Calculated properties

CaMgTa2O6 in R3, #146 | r²SCAN | largest atomic magnetic moment 0.44 μB | saturation magnetisation μ_0M_s 0.20 T | Fermi-level spin polarization magnitude 100 % | magnetic energy difference ΔE = E_other − EFM (lowest-energy other order) 23 meV per magnetic atom
MoF3 in R-3c | HSE06 | largest atomic magnetic moment 1.71 μB | saturation magnetisation μ_0M_s 0.00 T; vs measured: ordered moment = 3 μB (distorted ReO3 type, for Mo)
VPS3 in C2/m | r²SCAN | largest atomic magnetic moment 2.25 μB | saturation magnetisation μ_0M_s 0.00 T | magnetic energy difference ΔE = E_other − EFM (lowest-energy other order) -264 meV per magnetic atom
BaNiO2 in R-3m, #166 | r²SCAN+U | largest atomic magnetic moment 1.70 μB | saturation magnetisation μ_0M_s 0.00 T | magnetic energy difference ΔE = E_other − EFM (lowest-energy other order) -1 meV per magnetic atom
K2LiMnP2 in P-4m2, #115 | PBE | largest atomic magnetic moment 3.54 μB | saturation magnetisation μ_0M_s 0.34 T | Fermi-level spin polarization magnitude 100 % | magnetic energy difference ΔE = E_other − EFM (lowest-energy other order) 11.3 meV per magnetic atom
NaAgF3 in Cc | HSE06 | largest atomic magnetic moment 0.59 μB | saturation magnetisation μ_0M_s 0.00 T | magnetic energy difference ΔE = E_other − EFM (lowest-energy other order) -26 meV per magnetic atom
CaMnGe in P-62m | r²SCAN (remark: the magnetic order is undecided) | largest atomic magnetic moment 4.19 μB | Fermi-level spin polarization magnitude 7 %; vs measured: CaMnGe (P4/nmm): ordered moment = 3.34 μB (powder, for Mn, neutron diffraction)
tetragonal copper manganese arsenide | r²SCAN | largest atomic magnetic moment 3.48 μB | saturation magnetisation μ_0M_s 0.00 T | Fermi-level spin polarization magnitude 0.0 % | magnetic energy difference ΔE = E_other − EFM (lowest-energy other order) -111.1 meV per magnetic atom; vs measured: MnCuAs (tetragonal Cu2Sb type, P4/nmm): ordered moment = 3.6 μB (film, for Mn, 300 K, neutron diffraction)
Mg2NiMn3O8 in Cm, #8 | r²SCAN | largest atomic magnetic moment 3.79 μB | saturation magnetisation μ_0M_s 0.00 T | magnetic energy difference ΔE = E_other − EFM (lowest-energy other order) -52 meV per magnetic atom
KMnFeSe2 in Pmn21, #31 | r²SCAN (remark: the magnetic order is undecided) | largest atomic magnetic moment 3.90 μB | saturation magnetisation μ_0M_s 0.00 T
FeGeOsO6 in P312, #149 | r²SCAN+U | largest atomic magnetic moment 4.01 μB | saturation magnetisation μ_0M_s 0.25 T | magnetic energy difference ΔE = E_other − EFM (lowest-energy other order) 21 meV per magnetic atom
Cu2Fe2TeS3 in C2, #5 | r²SCAN | largest atomic magnetic moment 3.33 μB | saturation magnetisation μ_0M_s 0.00 T | magnetic energy difference ΔE = E_other − EFM (lowest-energy other order) -352 meV per magnetic atom
LuMn2C2 in P-3m1, #164 | r²SCAN | largest atomic magnetic moment 1.84 μB | saturation magnetisation μ_0M_s 0.00 T | Fermi-level spin polarization magnitude 0.0 % | magnetic energy difference ΔE = E_other − EFM (lowest-energy other order) -34 meV per magnetic atom
VReCl6 in R-3 | r²SCAN+U | largest atomic magnetic moment 2.41 μB | saturation magnetisation μ_0M_s 0.00 T | magnetic energy difference ΔE = E_other − EFM (lowest-energy other order) -41 meV per magnetic atom
V3BrCl5 in Cm, #8 | r²SCAN | largest atomic magnetic moment 2.45 μB | saturation magnetisation μ_0M_s 0.00 T | magnetic energy difference ΔE = E_other − EFM (lowest-energy other order) -13 meV per magnetic atom
LiNi2CrO4 in Imma, #74 | r²SCAN+U | largest atomic magnetic moment 2.51 μB | saturation magnetisation μ_0M_s 1.15 T